Simulation summary

When ordered LaAs0.25P0.75 (No. 221) is calculated with PET-OMAD-S (machine-learned potential), the mean linear thermal expansivity at room temperature is 13.24 ×10⁻⁶ K⁻¹, the macroscopic Grüneisen parameter at room temperature is 1.755, the C_P(T = 300 K) is 49.20 J/(mol K) and the standard entropy at 298.15 K is 80.88 J/(mol K).

We ran PET-OMAD-S (machine-learned potential) on trimagnesium diantimonide (Mg3Sb2) (No. 164) (pressure: 1 GPa) and found that its standard entropy at 298.15 K is 181.95 J/(mol K). As measured, Mg3Sb2 (P-3m1) at ambient pressure has a standard entropy of 136.7 J/(mol K) (298 K).

We ran PBEsol, quasi-harmonic to first order, at constant pressure, with the electrons' part, if any on trinickel boride (Ni3B) (No. 62) and found that its isobaric heat capacity C_p at room temperature (PBEsol) is 86.8 J/(mol K). In experiments on it, the heat capacity is 89.6 J/(mol K) (298 K).

When palladium (Pd) is calculated with DFT-PBE, the mean linear thermal expansivity at room temperature is 12.19 ×10⁻⁶ K⁻¹, the macroscopic Grüneisen parameter at room temperature is 2.270, the C_P(T = 300 K) is 25.93 J/(mol K) and the standard entropy at 298.15 K is 37.93 J/(mol K). In the lab, it shows a linear thermal expansion coefficient of 11.9 10⁻⁶/K (273 to 373 K, mean coefficient), a Grüneisen parameter of 2.23 (fcc, 298 K, from expansion, compressibility and heat capacity), a heat capacity of 26 J/(mol K) (300 K) and a standard entropy of 9.05 cal/(mol K) (298 K).

When cobalt nickel beryllium silicide (Co2NiBe2Si) (No. 63) (element: Ni) is calculated with a learned potential, harmonic, at constant volume, on a structure that the potential relaxed and DFT didn't, the lattice specific heat C_v at 298 K (harmonic phonons, ML potential) is 120.0 J/(mol K).

We ran PET-OMAD-S (machine-learned potential) on ordered Sn0.75Si0.25C (No. 215) and found that its mean linear thermal expansivity at room temperature is 3.669 ×10⁻⁶ K⁻¹, its macroscopic Grüneisen parameter at room temperature is 0.799, its C_P(T = 300 K) is 35.30 J/(mol K) and its standard entropy at 298.15 K is 35.60 J/(mol K).

When CaAl2Si2-type BaMg2As2 is calculated with PET-OMAD-S (machine-learned potential), the lowest q = 0 optical phonon frequency ν_opt (minus sign if imaginary) is 91.12 cm⁻¹, the mean linear thermal expansivity at room temperature is 13.34 ×10⁻⁶ K⁻¹, the in-plane (⊥ c) coefficient of linear thermal expansion at room temperature is 14.49 ×10⁻⁶ K⁻¹, the linear expansion coefficient α_∥c at room temperature is 11.04 ×10⁻⁶ K⁻¹, the macroscopic Grüneisen parameter at room temperature is 1.258 and the C_P(T = 300 K) is 119.65 J/(mol K).

We ran PET-OMAD-S (machine-learned potential) on LiTaO3 (P6322) and found that its lowest q = 0 optical phonon frequency ν_opt (minus sign if imaginary) is 113.6 cm⁻¹, its mean linear thermal expansivity at room temperature is 9.046 ×10⁻⁶ K⁻¹, its in-plane (⊥ c) coefficient of linear thermal expansion at room temperature is 7.510 ×10⁻⁶ K⁻¹, its linear expansion coefficient α_∥c at room temperature is 12.12 ×10⁻⁶ K⁻¹, its macroscopic Grüneisen parameter at room temperature is 1.599 and its C_P(T = 300 K) is 94.20 J/(mol K). As measured, LiTaO3 (R3c) has a linear thermal expansion coefficient of 4.1 10⁻⁶/K (single crystal, along c), a linear thermal expansion coefficient of 15.4 10⁻⁶/K (single crystal, in the basal plane, 298 K, Y axis, linear term of polynomial fit, 25 C reference, X-ray diffraction), a linear thermal expansion coefficient of 4.2 10⁻⁶/K (single crystal, along c, 300 K, congruent composition) and a heat capacity of 102 J/(mol K) (single crystal).

We ran DFT (LDA) on NaCl-type caesium fluoride (CsF) and found that its mean linear thermal expansivity at room temperature is 25.34 ×10⁻⁶ K⁻¹, its macroscopic Grüneisen parameter at room temperature is 1.605, its C_P(T = 300 K) is 50.08 J/(mol K) and its standard entropy at 298.15 K is 87.98 J/(mol K). When CsF (Fm-3m) is measured, the linear thermal expansion coefficient is 32 10⁻⁶/K (298 K), the Grüneisen parameter is 1.49 (NaCl structure, 298 K, thermal expansion data), the heat capacity is 52 J/(mol K) (298 K) and the standard entropy is 93 J/(mol K) (298 K).

We ran DFT-PBEsol on the La-Pb compound LaPb3 (No. 221) and found that its mean linear thermal expansivity at room temperature is 17.42 ×10⁻⁶ K⁻¹, its macroscopic Grüneisen parameter at room temperature is 2.012, its C_P(T = 300 K) is 103.64 J/(mol K) and its standard entropy at 298.15 K is 216.20 J/(mol K). When it is measured, the linear thermal expansion coefficient is 17.7 10⁻⁶/K (298 K, thermal expansion measured between 77 and 900 K).

We ran PET-OMAD-S (machine-learned potential) on MgZnSe2 (R3m) and found that its lowest q = 0 optical phonon frequency ν_opt (minus sign if imaginary) is 49.59 cm⁻¹, its mean linear thermal expansivity at room temperature is 6.357 ×10⁻⁶ K⁻¹, its macroscopic Grüneisen parameter at room temperature is 0.628, its C_P(T = 300 K) is 93.68 J/(mol K) and its standard entropy at 298.15 K is 140.16 J/(mol K).

We ran a learned potential, quasi-harmonic to first order, at constant pressure, on a structure that the potential relaxed and DFT didn't on the La-Ru-Pd-Ga compound LaRu6Pd2Ga8 (No. 139) and found that its C_p at room temperature (MLIP) is 410 J/(mol K).